| composition | cell volume V [Å³], measured |
|---|---|
| ZrCd3 (P4/mmm, Z = 1, diffraction) | 84 |
| C12H24AgI3S6 (C2/m, Z = 2, 290 K, diffraction) | 1160 |
| AuNb3 (A15, Pm-3n, 8 atoms per cell) | 141 |
| EuZnGeS4 (alloy, Fddd, 224 atoms per cell, 296 K, single-crystal X-ray diffraction) | 5160 |
| NaI (Fm-3m, 8 atoms per cell, diffraction) | 271 |
| BaSbAu (P63/mmc, 6 atoms per cell, diffraction) | 181 |
| Sr3LiBe3B3O9F4 (R3m, hexagonal axes, 69 atoms per cell, 153 K, diffraction) | 768 |
| LaHg (B2 type, Pm-3m, Z = 1, X-ray diffraction) | 56 |
| BaDy2Te4 (Pnma, Z = 4, diffraction) | 982 |
| OsO2 (rutile, P42/mnm, Z = 2, Guinier X-ray diffraction) | 64 |
| HfCuSn (P63mc, Z = 2, polycrystal, powder X-ray diffraction) | 109 |
| C3HO5N5 (P21/c, 56 atoms per cell, 150 K, diffraction) | 663 |
| ThO2 (cubic, Fm-3m, Z = 4) | 175 |
| Mo5Ge3 (W5Si3 type, I4/mcm, Z = 4) | 481 |
| Cu3SbS4 (famatinite, I-42m, 16 atoms per cell) | 311 |
| UO2 (face-centred cubic, Fm-3m, 12 atoms per cell) | 163 |
| CsCu2F5 (P21/c, 32 atoms per cell, 293 K, diffraction) | 497 |
| W2Ga5 (tetragonal Hg5Mn2-type, P4/mbm, Z = 2, high-pressure synthesised phase) | 214 |
| LiBIr (Fddd, Z = 16, diffraction) | 586 |
| TbRh2Ge2 (CeAl2Ga2 type, I4/mmm, 10 atoms per cell) | 174 |
| Ni2Yb (C15 Cu2Mg type, Fd-3m, Z = 8) | 352 |
| Mn5P6H6O18 (P-3c1, 70 atoms per cell, 100 K, diffraction) | 877 |
| NdBr3 (Cmcm, Z = 4) | 476 |
| YTl5Cu2N12O24 (Pn-3, 88 atoms per cell, diffraction) | 1220 |